Compound  Symmetry  Case  experimental value  Theory  Remark  Result
YMgPtCu  F-43m  -  -  r2SCAN meta-GGA  -  bare plasma frequency ωpl 6.26 eV; r.m.s. Fermi speed 6.94 ×10⁵ m/s; ρλ 9.17 ×10⁻¹⁶ Ω m²
CaPtCuGa2  I-4m2  -  -  r2SCAN meta-GGA  -  4p orbital population per Ga atom (occupied states) 2.6; occupied Ga 4p band center relative to the Fermi level -3.00 eV
Cs6OsP4  P6_3mc  -  -  r2SCAN+rVV10  -  total DOS at the Fermi energy calculated with SOC 0.34 per eV per atom
Mg2SiO4  Fd-3m  -1.5% uniaxial strain along [111]  unstrained Mg2SiO4 (forsterite, Pnma): band gap = 8.8 eV  DFT-LDA  -  calculated VBM–CBM gap 5.32 eV
Mg on InP(001)  -  -  -  r2SCAN with HSE06 band edges  this method failed a lab check: a barrier's change between two contacts on one III–V crystal; this method failed a lab check: a barrier's change between two nitrides or other such compounds on Si or Ge  Schottky barrier to the conduction band -0.00127 eV; Schottky barrier to the valence band 1.34 eV
ordered Ga0.5Al0.5Sb  I-42d  -  -  r2SCAN+rVV10  -  pressure dependence ∂νi/∂P of the highest-frequency vibration 7.0 cm-1/GPa; γi of the highest-frequency mode 1.23; minimum mode Grüneisen parameter γ_min (ω ≥ 50 cm-1) -1.8; bulk modulus 57 GPa
TaV3Mo4  Pmmm  -  -  DFT-LDA  -  volume 14.4 Å³/atom
BaAgRhCl6  P312  -  -  r2SCAN+rVV10  -  effective mass of electrons in the (001) plane 3.4 m0; electron effective mass me* along the c direction 3.3 m0
IrBiP  P2_1/c  -  -  r2SCAN meta-GGA  -  E_above_hull 9 meV atom⁻¹; cohesive energy of the solid 4.70 eV/atom; mass per unit volume 12.03 g/cm3; DFT+SOC formation energy -0.392 eV/atom
LaMgAuP2  P3m1  electrons  -  HSE06+SOC  -  Seebeck coefficient (1e+18 cm⁻³ doping, 600 K) -625 μV K⁻¹; Seebeck coefficient (1e+19 cm⁻³ doping, 600 K) -429 μV K⁻¹; Seebeck coefficient (1e+20 cm⁻³ doping, 600 K) -235 μV K⁻¹; Seebeck coefficient (1e+21 cm⁻³ doping, 600 K) -85 μV K⁻¹
LuHfH4  P4/mmm  -  -  r2SCAN meta-GGA  -  5d orbital population per Lu atom (occupied states) 2.3; occupied Lu 5d band center relative to the Fermi level -4.05 eV; 4f orbital population per Lu atom (occupied states) 14; occupied Lu 4f band center relative to the Fermi level -5.26 eV; 5d orbital population per Hf atom (occupied states) 3.2; occupied Hf 5d band center relative to the Fermi level -3.68 eV
Ni5PtAl6  Cmmm  -  -  r2SCAN meta-GGA  -  total DOS at the Fermi energy calculated with SOC 0.38 per eV per atom; E_coh with spin-orbit coupling 4.85 eV/atom
titanium(III) oxide  P-1  -  Ti2O3 (R-3c): bulk modulus = 206 GPa (powder, synchrotron X-ray diffraction in a diamond anvil cell)  r2SCAN+U  -  B 169 GPa
GdCoAl4Si2  P4/mmm  -  -  r2SCAN meta-GGA  -  5d orbital population per Gd atom (occupied states) 2.2; occupied Gd 5d band center relative to the Fermi level -3.40 eV; 4f orbital population per Gd atom (occupied states) 7.1; occupied Gd 4f band center relative to the Fermi level -5.77 eV; 3d orbital population per Co atom (occupied states) 8.1; occupied Co 3d band center relative to the Fermi level -1.99 eV
Pd3PtGe4  Pm  -  -  r2SCAN meta-GGA  -  DOS(EF) 0.26 per eV per atom
Cu3GeS4  Pmn21  -  -  r2SCAN meta-GGA  -  Vzz at the Ge nucleus -0.23 ×10²¹ V/m²; EFG asymmetry parameter η at the Ge site 0.81; Ge quadrupolar coupling magnitude 1.09 MHz; Ge NQR frequency ν_NQR (highest line) 0.172 MHz
Ho6IrO12  R-3  -  -  r2SCAN meta-GGA  4f moments left out; the magnetic order is undecided  maximum local magnetic moment 1.23 Bohr magnetons; magnetic polarization J 0.14 T; energy of the lowest non-ferromagnetic order relative to the ferromagnetic state -3 meV per magnetic atom
Ta5Pd2  I4/mmm  -  -  r2SCAN meta-GGA  -  bare Drude plasma energy 5.08 eV; smallest principal value of unscreened ħω_p 3.02 eV; lowest plasmon energy ħω_pl 20.59 eV; solar energy absorption of an opaque layer 39 %; daylight transmittance of a 10 nm film 22 %; energy width ΔE of the hyperbolic window 0.00 eV
NdAuAl  Pnma  -  -  r2SCAN meta-GGA  -  DOS(EF) 0.69 per eV per atom
MnPt2O6  P-31m  -  -  r2SCAN+SOC  -  magneto-crystalline anisotropy energy density K_MCA 1.41 MJ/m³; magnetocrystalline anisotropy energy 0.80 meV per magnetic atom
RbCdGaF6  Imma  -  -  r2SCAN meta-GGA  -  volume 15.5 Å³/atom
Ti2IrSi2  P4/mbm  -  -  MS-B86bl  -  DOS near EF (about ±0.2 eV) 0.480 states/eV per atom
LaAuS2  Pnnm  -  -  DFT (PBEsol)  -  lowest zone-center optical phonon frequency (negative if imaginary) 32.75 1/cm; average ε∞ 8.132; orientationally averaged refractive index in the long-wavelength limit 2.852
NiV2S5  Cmcm  -  -  HSE06 hybrid DFT  -  magnitude of the largest V magnetic moment within atomic spheres 0.96 Bohr magnetons; magnitude of the largest S magnetic moment within atomic spheres 0.15 Bohr magnetons